{"formula": "cadmium diarsenide", "sg": "P41212", "xc": "r2SCAN+rVV10", "formation energy relative to the convex hull [meV/atom]": 22, "cohesion energy [eV/atom]": 2.59, "density [g/cm³]": 5.37, "observed": "CdAs2 (I4122): density = 5.8 g/cm³ (directly measured)"}
{"formula": "K2MgZr2S6", "sg": "C2/m", "xc": "r2SCAN+rVV10", "formation energy relative to the convex hull [meV/atom]": 0.0, "cohesion energy [eV/atom]": 4.88, "density [g/cm³]": 2.94}
{"formula": "NaHgNpBr6", "sg": "P312", "xc": "r2SCAN+U", "formation energy relative to the convex hull [meV/atom]": 80, "density [g/cm³]": 5.41}
{"formula": "Cs3Tb2YTe6", "sg": "C2/m", "xc": "r2SCAN+rVV10", "remark": "4f levels left out", "formation energy relative to the convex hull [meV/atom]": 2, "density [g/cm³]": 5.58, "formation enthalpy with spin-orbit coupling [eV/atom]": -1.657}
{"formula": "C13H14N3O4P", "sg": "C2", "xc": "r2SCAN+rVV10", "formation energy relative to the convex hull [meV/atom]": 148, "cohesion energy [eV/atom]": 5.05, "density [g/cm³]": 1.61}
{"formula": "Cs2Ti(IO3)6", "sg": "R-3", "xc": "r2SCAN meta-GGA", "formation energy relative to the convex hull [meV/atom]": 0.0, "cohesion energy [eV/atom]": 3.30, "density [g/cm³]": 4.88, "formation enthalpy with spin-orbit coupling [eV/atom]": -0.888}
{"formula": "Fr2Cu3SnF12", "sg": "R-3m", "xc": "r2SCAN+U", "formation energy relative to the convex hull [meV/atom]": 0.0, "density [g/cm³]": 5.42, "formation enthalpy with spin-orbit coupling [eV/atom]": -2.440}
{"formula": "MgIn2Se4", "sg": "P-1", "xc": "r2SCAN+rVV10", "formation energy relative to the convex hull [meV/atom]": 0.0, "cohesion energy [eV/atom]": 3.48, "density [g/cm³]": 4.96}
{"formula": "Sr2TbPaO6", "sg": "P21/c", "xc": "r2SCAN meta-GGA", "remark": "4f levels left out", "formation energy relative to the convex hull [meV/atom]": 0.0, "density [g/cm³]": 7.01}
{"formula": "CsYCdSe3", "sg": "Cmcm", "xc": "r2SCAN+rVV10", "formation energy relative to the convex hull [meV/atom]": 0.0, "cohesion energy [eV/atom]": 4.04, "density [g/cm³]": 5.09, "observed": "density = 5.114 g/cm³ (orthorhombic, 153 K, calculated from X-ray cell)"}
{"formula": "Sr2CrO3Cl", "sg": "P4/nmm", "xc": "r2SCAN+U", "formation energy relative to the convex hull [meV/atom]": 0.0, "density [g/cm³]": 4.72}
{"formula": "Na2PtCl2F4", "sg": "C2/m", "xc": "r2SCAN meta-GGA", "formation energy relative to the convex hull [meV/atom]": 46, "cohesion energy [eV/atom]": 3.48, "density [g/cm³]": 3.58, "formation enthalpy with spin-orbit coupling [eV/atom]": -1.946}
{"formula": "Pb2MnAlO2(BO3)2", "sg": "P21/c", "xc": "r2SCAN+U", "formation energy relative to the convex hull [meV/atom]": 0.0, "density [g/cm³]": 6.32, "formation enthalpy with spin-orbit coupling [eV/atom]": -2.332}
{"formula": "cesium bromodiiodide", "sg": "Pnma", "xc": "r2SCAN+rVV10", "formation energy relative to the convex hull [meV/atom]": 0.0, "cohesion energy [eV/atom]": 2.35, "density [g/cm³]": 4.55, "formation enthalpy with spin-orbit coupling [eV/atom]": -1.055}
{"formula": "MnPS3", "sg": "C2/m", "xc": "r2SCAN+rVV10", "formation energy relative to the convex hull [meV/atom]": 0.0, "cohesion energy [eV/atom]": 3.92, "density [g/cm³]": 2.96}
{"formula": "Sr6Co5O15", "sg": "C2", "xc": "r2SCAN+U", "remark": "One compound that might be among its lowest competing phases, Sr5Co4O12 (from the Materials Project, space group P-3c1, with 126 atoms in its primitive cell), went uncalculated, so the energy above the hull may be too low", "formation energy relative to the convex hull [meV/atom]": 0.0}
{"formula": "RbPaOSe2", "sg": "P21/m", "xc": "r2SCAN+rVV10", "formation energy relative to the convex hull [meV/atom]": 62, "cohesion energy [eV/atom]": 5.38, "density [g/cm³]": 5.55, "formation enthalpy with spin-orbit coupling [eV/atom]": -2.196}
{"formula": "Cs4ZrO4", "sg": "P21/c", "xc": "r2SCAN+rVV10", "formation energy relative to the convex hull [meV/atom]": 0.0, "cohesion energy [eV/atom]": 4.54, "density [g/cm³]": 4.95}
{"formula": "NaPdPSe4", "sg": "I4/mcm", "xc": "r2SCAN+rVV10", "formation energy relative to the convex hull [meV/atom]": 15, "cohesion energy [eV/atom]": 3.36, "density [g/cm³]": 4.35}
{"formula": "NaNiRhCl6", "sg": "P-31c", "xc": "r2SCAN+U", "formation energy relative to the convex hull [meV/atom]": 13, "density [g/cm³]": 3.30}
{"formula": "AuPaBr6", "sg": "P-1", "xc": "r2SCAN+rVV10", "formation energy relative to the convex hull [meV/atom]": 16, "cohesion energy [eV/atom]": 3.63, "density [g/cm³]": 5.72, "formation enthalpy with spin-orbit coupling [eV/atom]": -1.184}
{"formula": "K2Zn3O4", "sg": "C2/c", "xc": "r2SCAN meta-GGA", "formation energy relative to the convex hull [meV/atom]": 0.0, "cohesion energy [eV/atom]": 3.53, "density [g/cm³]": 4.31}
{"formula": "Cs2PdClF3", "sg": "Amm2", "xc": "r2SCAN meta-GGA", "formation energy relative to the convex hull [meV/atom]": 0.0, "cohesion energy [eV/atom]": 3.55, "density [g/cm³]": 4.21}
{"formula": "rubidium iron molybdate", "sg": "P-3m1", "xc": "r2SCAN+U", "formation energy relative to the convex hull [meV/atom]": 0.0, "density [g/cm³]": 3.63}